- C22F14 (P21/c), -3% biaxial strain in the (010) plane: HSE06+D3 calculated direct band gap 1.276 eV, strain energy 1.477 meV per atom, mean biaxial stress (tension positive) -0.712 GPa; vs measured: C22F14 (P21/c): optical gap 1.78 eV (film, spectroscopic ellipsometry)
- BiGaNi<sub>2</sub>Zr<sub>2</sub> (I-42d), (101)-oriented surface, outermost layer a half-occupied layer of Ni, subsurface ZrBi, Ni and ZrGa: DFT-r2SCAN change in distance of the outermost Ni atoms from the slab midplane on relaxation -0.28 angstrom
- 2H-MoS2 (P63/mmc), Nb on Mo's site next to a vacancy of Mo: DFT-HSE06 (remark: Nb_Mo–v_Mo(-3) may not be converged; shallow levels aren't counted) lower limit of the stable charge-state range -3 e
- rock-salt EuS (Fm-3m), (111) surface, ending in half a plane of Eu over S: r2SCAN+rVV10 γ<sub>surf</sub> 1.40 J/m^2
- Al<sub>3</sub>Rh<sub>2</sub>NiZr<sub>2</sub>Hf (Amm2), (011)-oriented surface, outermost layer Rh, subsurface Hf and, on the other side, outermost layer Al, subsurface ZrNiAl, Al, Rh and Zr: DFT-r2SCAN averaged surface energy E<sub>surf</sub> 2.09 J/m^2, mean direction-averaged surface stress (tensile positive) 0.6 N/m
- GdAg6O8Cl (Fm-3m): DFT-r2SCAN Im ε<sub>inter</sub> at ħω = 3 eV 6.1, Im ε<sub>inter</sub> at ħω = 5 eV 2.0
- Tl3TaSeS3 (R3m): r2SCAN+rVV10 electron density-of-states effective mass 4.1 m_e, N<sub>C</sub> (300 K) 2.1e+20 per cm³, CB1–CB2 separation 0.02 eV, effective hole mass 0.84 m_e, valence band DOS mass 2.1 m_e, valence-band effective DOS at 300 K 7.7e+19 per cm³
- C18H30CoN8O10 (P-1): r2SCAN+rVV10 stiffness coefficient c<sub>24</sub> -5.1 GPa, stiffness coefficient c<sub>25</sub> 1.4 GPa, stiffness coefficient c<sub>26</sub> 2.3 GPa, stiffness coefficient c<sub>34</sub> -1.1 GPa, stiffness coefficient c<sub>35</sub> -2.8 GPa, stiffness coefficient c<sub>36</sub> 1.4 GPa
- NbAs(101)/TaSe<sub>3</sub>(10-1): r2SCAN+rVV10 ideal work of separation 1.44 J/m^2, shortest interfacial contact distance 2.56 angstrom, contact potential across the interface -0.77 eV
- NpCs<sub>4</sub>S<sub>4</sub> (I-42m): r2SCAN+rVV10 Np–S nearest-neighbor distance 2.55 angstrom, Cs–S nearest-neighbor distance 3.49 angstrom
- Ca3EuBr8 (R-3m): r2SCAN+rVV10 average phonon frequency of the Ca atoms 175 cm-1, average phonon frequency of the Eu atoms 86 cm-1, average phonon frequency of the Br atoms 98 cm-1
- FeLaCa<sub>2</sub>O<sub>6</sub> (R-3): DD-r2SCANH (remark: not the ground state) calculated largest spacing between adjacent energy levels near the Fermi level 2.325 eV, calculated highest occupied to lowest unoccupied eigenvalue gap 2.325 eV, largest local magnetic moment (spin contribution) 2.792 μ_B
- MgLa<sub>2</sub>O<sub>4</sub> (Cmce), hole transport: HSE06 + SOC (PF/τ)_max (300 K) 21 ×10¹⁰ W/(m K² s), (PF/τ)_max (600 K) 39 ×10¹⁰ W/(m K² s), (PF/τ)_max (900 K) 47 ×10¹⁰ W/(m K² s)
- Pd<sub>8</sub>Sb<sub>2</sub>P (C2/m): DFT-r2SCAN plasma frequency 4.18 eV, RMS Fermi velocity 5.30 ×10⁵ m/s, product of resistivity and mean free path 16.0 ×10⁻¹⁶ Ω m², plasma frequency along the direction where it is lowest 2.81 eV, largest intraband plasma frequency 5.25 eV, ρλ along the most favorable axis 11.1 ×10⁻¹⁶ Ω m²
- epsilon-molybdenum trioxide, -1.5% biaxial strain in the (001) plane, other dimensions held: r2SCAN+rVV10 calculated direct band gap 2.918 eV; vs measured: MoO3 (orthorhombic alpha-MoO3, Pnma): smallest direct gap 3.2 eV (nanostructure, diffuse reflectance spectroscopy)
- Al<sub>0.756</sub>In<sub>0.244</sub>Sb (F-43m), disordered solid solution: r2SCAN+rVV10 mixing enthalpy 4.6 meV per atom, interaction parameter of mixing Ω<sub>mix</sub> 0.050 eV per shared site, density ρ 4.65 g/cm^3, relative volume deviation from Vegard's law -0.3 %
- Ru<sub>5</sub>FeNb<sub>4</sub> (C2/m): DFT-r2SCAN elastic shear modulus 91.2 GPa, elastic modulus (E) 242 GPa, Poisson's coefficient ν 0.33, density ρ 10.2 g/cm^3, bulk modulus −V(∂P/∂V) 235 GPa, Ranganathan–Ostoja-Starzewski anisotropy index 0.32
- Hf7TiO16 (P1): DFT-HSE06 calculated band-gap energy 4.75 eV
- MgHgS2 (P-4m2): DFT-PBEsol stiffness matrix element C13 51.97 GPa, stiffness matrix element C33 65.24 GPa, stiffness matrix element C44 24.55 GPa, Poisson's ratio from the Hill-averaged bulk and shear moduli 0.370, longitudinal wave velocity of the polycrystalline aggregate 4.016 km s⁻¹, S-wave velocity of the polycrystalline material 1.824 km s⁻¹
- rhombohedral lanthanum aluminate, Mn<sub>i</sub> diffusion, net charge 0, unpaired electrons: 1: DFT-HSE06 migration barrier E<sub>m</sub> in the [1 2 -1] direction 2.12 eV
- CsSbP<sub>2</sub>S<sub>7</sub> (C2): r2SCAN+rVV10 effective electron mass at 4° to the [101] direction 1.0 m_e, effective electron mass at 14° to the [10−1] direction 1.6 m_e, m<sub>e</sub>* along b 5.4 m_e
- tin monosulfide (P3m1): r2SCAN+rVV10 Sn 5s electron count per atom (filled states) 1.8, normalized first moment of the occupied Sn 5s projected density of states about the VBM -6.08 eV, Sn 5p electron count per atom (filled states) 1.8, S 3p electron count per atom (filled states) 4.5, normalized first moment of the occupied S 3p projected density of states about the VBM -3.60 eV
- Mo<sub>10</sub>Na<sub>6</sub>O<sub>33</sub> (P-1): r2SCAN shifted to the HSE06 gap principal refractive index at 589 nm (32° from b) 2.09, refractive index at 589 nm in a direction 44° from the a axis 2.11, principal refractive index at 589 nm (axis inclined 31° to c) 2.18
- VGaIn<sub>2</sub>O<sub>6</sub> (R3): r2SCAN+U ΔE<sub>hull</sub> 51 meV per atom, density ρ 6.64 g/cm^3
- Y2MgRhO6 (R3): DFT-HSE06 calculated lowest direct bandgap 1.62 eV
- amorphous Si71P15Mg14 oxide: r2SCAN+rVV10 (remark: a learned potential made the glass) specific heat capacity in the harmonic approximation at 100 K 0.271 kJ/(kg K), specific heat capacity in the harmonic approximation at 150 K 0.424 kJ/(kg K), specific heat capacity in the harmonic approximation at 200 K 0.553 kJ/(kg K), specific heat capacity in the harmonic approximation at 250 K 0.660 kJ/(kg K), specific heat capacity in the harmonic approximation at 300 K 0.749 kJ/(kg K), specific heat capacity in the harmonic approximation at 400 K 0.885 kJ/(kg K)
- Ca2Pd3Cu (R-3m): DFT-r2SCAN Im ε<sub>inter</sub> at ħω = 0.5 eV 37, Im ε<sub>inter</sub> at ħω = 0.75 eV 36, Im ε<sub>inter</sub> at ħω = 1 eV 32, Im ε<sub>inter</sub> at ħω = 1.25 eV 24, Im ε<sub>inter</sub> at ħω = 1.5 eV 23, Im ε<sub>inter</sub> at ħω = 2 eV 17
- ordered Cd<sub>0.75</sub>Zn<sub>0.25</sub>O (Cmmm), electron carriers: HSE06 + SOC (PF/τ)_max (300 K) 1.8 ×10¹⁰ W/(m K² s), (PF/τ)_max (600 K) 4.8 ×10¹⁰ W/(m K² s), (PF/τ)_max (900 K) 8.7 ×10¹⁰ W/(m K² s)
- SnBiCsI<sub>6</sub> (P312): r2SCAN+rVV10 ΔH<sub>f</sub> -0.77 eV atom⁻¹
- monoclinic Cu<sub>2</sub>SiS<sub>3</sub>: DFT-r2SCAN Fröhlich α (electrons) 0.216, electron polaron binding energy 11 meV, polaron-renormalized electron effective mass 0.30 m_e, ⟨ħω_LO⟩ 49 meV
- Gd2Be2GeSi (P-6m2): DFT-r2SCAN Gd 5d electron count per atom (filled states) 2.1, gadolinium 5d band centre (filled states only, Fermi level at zero) -2.38 eV, Gd 4f electron count per atom (filled states) 7.0, gadolinium 4f band centre (filled states only, Fermi level at zero) -5.22 eV, Ge 4s electron count per atom (filled states) 1.1, germanium 4s band centre (filled states only, Fermi level at zero) -9.16 eV
- NiZrSi<sub>2</sub> (P4/nmm): DFT-PBEsol ΔH<sub>f</sub> -0.76 eV atom⁻¹